formula & space group & case & method & remark & result & experiment \\
\hline
SmBS3 & Pna21 & - & r2SCAN & - & powder d 13.6 pm/V; largest d with pump and harmonic polarised alike 20.4 pm/V; Miller ratio 0.096 pm/V & - \\
fairfieldite (Ca2Mn(PO4)2·2H2O) & - & at T = 300 K & r2SCAN+U & - & median free path (heat carriers) 13 nm; median speed (heat carriers) 3.3 km/s; median lifetime (heat carriers) 3.7 ps & - \\
Ti3Al7 & C2/m & -1.2% equibiaxial strain in (001) & r2SCAN & - & lattice constant a 14.31 Å; lattice constant b 3.848 Å; lattice constant c 5.661 Å; density 3.591 g/cm³; mean distance to the nearest neighbour 2.706 Å; shortest distance from Ti to its first shell of neighbours 2.695 Å & - \\
TaPt5 & Cmmm & - & r2SCAN & - & elastic constant (C44) 81.0 GPa; elastic constant (C55) 126 GPa; elastic constant (C66) 114 GPa & - \\
GeW2O7 & P1 & - & r2SCAN+U+rVV10 & - & formation energy -1.98 eV per atom & - \\
Ba2Au3GaSn4 & P-4m2 & - & r2SCAN & - & states at the Fermi level 0.40 per eV per atom & - \\
MgGa2Se4 & R-3m & at T = 600 K & r2SCAN+rVV10 & - & lattice thermal conductivity 4.0 W/(m K); isotopically pure lattice thermal conductivity 4.0 W/(m K); lattice thermal conductivity in 100 nm grains 2.9 W/(m K); lattice thermal diffusivity 2.3 mm²/s; isochoric heat capacity 1.70 MJ/(m³ K); heat capacity weighted anharmonic linewidth percent of frequency 2.8 & - \\
γ-CsPbI3 & - & +0.5% equibiaxial strain in (001) & HSE06 & - & lattice constant a 10.85 Å; lattice constant b 4.886 Å; lattice constant c 18.02 Å; density 5.012 g/cm³; mean distance to the nearest neighbour 3.343 Å; shortest distance from Cs to its first shell of neighbours 3.971 Å & CsPbI3 (Pnma): a = 10.434, b = 4.79, c = 17.761 Å (293 K, diffraction, on the paper's own axes) \\
Fe3B & I-42m & -1.5% equibiaxial strain in (001) & PBEsol+DMFT & - & largest lasting moment of a d shell in the paramagnet 0.827 μB; largest instantaneous moment of a d shell 1.944 μB; mass enhancement of the quasiparticles 1.998 & - \\
Rb2Pd3S4 & Fmmm & at T = 300 K & r2SCAN & - & lattice thermal conductivity (a) 3.2 W/(m K); lattice thermal conductivity (b) 2.9 W/(m K); lattice thermal conductivity (c) 0.43 W/(m K) & - \\
LiZn(CO3)(OH) & Pmn21 & - & r2SCAN & signs depend on the cell's orientation & Pockels coefficient (r33) -3.33 pm/V; Pockels coefficient (r51) -1.98 pm/V; Pockels coefficient (r42) 1.39 pm/V; Pockels coefficient (r13) -0.28 pm/V; Pockels coefficient (r23) -0.09 pm/V & - \\
Rb2ZrF6 & P-3m1 & - & PBE0 & - & volume 18.1 Å³ per atom & volume = 17.60 Å³/atom (diffraction) \\
CsCuTe & P-6m2 & - & PET-OMat-S (machine-learned potential) & without LO-TO splitting & highest zone-center phonon 147 cm⁻¹ & - \\
AlTi7N8 & Fm-3m & - & PBEsol & - & bulk modulus 296 GPa & - \\
CaY4O6 & Cmcm & - & r2SCAN & - & bulk modulus 134 GPa & - \\
formic acid (CH2O2) & - & - & r2SCAN+rVV10 & - & energy above hull 119 meV/atom; cohesive energy 4.55 eV/atom; density 1.69 g/cm³ & - \\